Calculated properties

Calculations on M-YTaO4 in C2/c (+2% uniaxial strain along [100]) with HSE06 (remark: without LO-TO splitting) yield a highest optical phonon frequency at Γ of 824 cm^-1. In the lab, unstrained YTaO4 (C2/c) shows a highest zone-centre phonon of 825 cm⁻¹ (powder, Raman at room temperature).
With r²SCAN, we obtain for Na2BeSiO4 in P21/c (remark: without LO-TO splitting) a highest optical phonon frequency at Γ of 1053 cm^-1.
Calculations on MnFeGa2 in Fm-3m (fixed MnFeAl2 cell) with PBEsol (remark: without LO-TO splitting) yield a highest optical phonon frequency at Γ of 266 cm^-1.
Calculations on Ta2MoIr in P4/mmm (fixed Ta2MoCo cell) with PBEsol (remark: doubtful: differences from other cells or methods may come from unequal k-meshes, smearings or other settings; without LO-TO splitting) yield a highest optical phonon frequency at Γ of 259 cm^-1.
Calculations on SbPTeSe2 in Cm (fixed SbAsTeSe2 cell) with r2SCAN+D3(BJ) (remark: without LO-TO splitting) yield a highest optical phonon frequency at Γ of 351 cm^-1.
With SevenNet-l3i5 (machine-learned potential), we obtain for BaYAlO4 in I4mm (remark: without LO-TO splitting) a highest optical phonon frequency at Γ of 679 cm^-1.
With rigid-ion Morse (force field), we obtain for BaZrSi2O7 in C2 (remark: without LO-TO splitting) a highest optical phonon frequency at Γ of 953 cm^-1.
With PBEsol, we obtain for B5N4P in I-4m2 (remark: without LO-TO splitting) a highest optical phonon frequency at Γ of 1154 cm^-1.